DFT results

DFT (r2SCAN) predicts that a ZrGa(111) slab (Cmcm) has a workfunction of 4.29 eV.

DFT (r2SCAN) gives NbMoPt6 (Pmm2) a principal EFG component Vzz at the Nb site of 3.77 ×10²¹ V/m², an asymmetry parameter η of the Nb EFG tensor of 0.20, a magnitude of e²qQ/h at the Nb site of 29.2 MHz, a Nb NQR frequency ν_NQR (highest line) of 4.85 MHz and a principal EFG component Vzz at the Mo site of -1.97 ×10²¹ V/m².

DFT (r2SCAN) gives SrNbO3 (Cmcm) an E_f of -3.01 eV/atom.

DFT (r2SCAN) gives Ca3AuGa3Sn2 (P-62m) a reflectance dip wavelength of 420 nm and a R at the reflectance dip of 54 %.

r²SCAN+rVV10 with HSE06 band edges gives Te on Sb's site in ScSbSe3 (R3m) (in the growth that favours it most) (remark: further charges may be stable) an E_form (EF at midgap) of -0.15 eV.

DFT (r2SCAN) predicts that BaAgAu2 (R-3m) has a minimum Ag–Au interatomic distance of 2.81 Å and a minimum Ba–Au interatomic distance of 3.35 Å.

DFT (r2SCAN) predicts that LiMgZr (P4/nmm) has a ρ of 3.11 g/cc, a formation energy with respect to competing phases of 17 meV atom⁻¹, an atomization energy per atom of 3.01 eV/atom and an electronic DOS g(EF) of 0.52 per eV per atom.

r²SCAN+rVV10 gives HgZn2Te3 (Cc) an incompressibility of 49 GPa.

DFT (r2SCAN) gives AgCrSnSe2S2 (Imm2) (T = 300 K) a cubic anharmonic force as a percentage of the harmonic force at classical thermal displacements of 18, a four-phonon percentage of the total scattering rate of heat-carrying phonons of 12 and an off-diagonal contribution to lattice thermal conductivity in percent of 5.

r²SCAN+U gives potassium manganate(VI) (K2MnO4) (Pnma) a hole effective density of states (Nv) at 300 K of 1.6e+20 cm⁻³, an energy separation to the next valence band of the same spin of 0.00 eV and an E_VBM − E_VBM(opposite spin) of 1.53 eV.

DFT (r2SCAN) gives Pt6Cu5Au (Immm) an average Pt Bader charge of -0.34 e, an average Cu Bader charge of 0.43 e and an average Au Bader charge of -0.09 e.

DFT (r2SCAN) gives a Ti5TaOs4(0001) slab (R-3m) a specific surface energy of 2.69 J/m2.

r²SCAN+rVV10 predicts that Ag3HgCl6 (P21/c) has a ρλ product along the least favorable axis of 404 ×10⁻¹⁶ Ω m².

DFT (r2SCAN) predicts that Y2ReO5 (I4/m) has a ρ of 7.04 g/cc, a formation energy with respect to competing phases of 13 meV atom⁻¹ and an atomization energy per atom of 6.82 eV/atom.

DFT (r2SCAN) predicts that Li2NiSc2O5 (R3m) has a mean atomic volume of 10.0 Å3/atom.

hybrid DFT (HSE06) predicts that manganese difluoride (MnF2) (I4/mmm) has a maximum local spin moment of 4.577 μ_B. When MnF2 (rutile, P42/mnm) is measured, the ordered moment is 5 μB (for Mn).

DFT (r2SCAN) gives Nd2Ti3O8Cl2 (Pbcn) an electron density-of-states effective mass of 12 m_e, a conduction-band effective DOS at 300 K of 1.1e+21 cm⁻³, an E_CB2 − E_CB1 of 0.00 eV, a hole effective mass mh* of 2.1 m_e, a DOS effective mass m*_DOS (holes) of 2.4 m_e and a hole effective density of states (Nv) at 300 K of 9.3e+19 cm⁻³.

DFT (r2SCAN) gives Pd4Ag3Sb (I4/mmm) a Sb 5p electron count per atom (filled states) of 3.3 and a DOS-weighted average of E − EF over occupied Sb 5p states of -4.52 eV.

r²SCAN+rVV10 predicts that cubic CdSe(100) on top of tetragonal Sr3Ti2O7(001) has a work of interfacial separation of 0.676 J/m2, a shortest film–substrate distance of 2.18 Å and an interface dipole of 2.04 eV.

DFT (r2SCAN) predicts that Rb3V5O14 (P31m) has an in-plane electron effective mass m*ab of 1.4 m_e.

DFT (r2SCAN) gives Cu2ZnGeTeS3 (Cm) a stiffness coefficient c44 of 45.7 GPa, a stiffness coefficient c55 of 45.5 GPa, a stiffness coefficient c66 of 20.5 GPa, a stiffness coefficient c15 of -0.4 GPa, a stiffness coefficient c25 of -0.6 GPa and a stiffness coefficient c35 of 0.4 GPa.

DFT (r2SCAN) predicts that ScV2Ru3 (P4/mmm) has a bare plasma frequency ωpl of 3.61 eV, a r.m.s. Fermi speed of 3.25 ×10⁵ m/s, a figure of merit ρ0λ of 14.1 ×10⁻¹⁶ Ω m², a minimum unscreened plasma frequency of 2.30 eV, a max. plasma freq. of 4.11 eV and a best-axis ρλ of 10.9 ×10⁻¹⁶ Ω m².

DFT (r2SCAN) predicts that rambergite (manganese monosulfide) (remark: not the ground state) has a mean atomic volume of 22.5 Å3/atom. As measured, MnS (F-43m) has a volume of 21.95 Å³/atom (diffraction).

hybrid DFT (HSE06) gives molybdenum disilicide (MoSi2) (P4/mmm) (remark: doubtful: it includes the strain energy of another functional's geometry) an E_f of 0.24 eV/atom. As measured, MoSi2 (I4/mmm) has a formation enthalpy of -31.48 kcal/mol, or -0.455 eV/atom (298 K).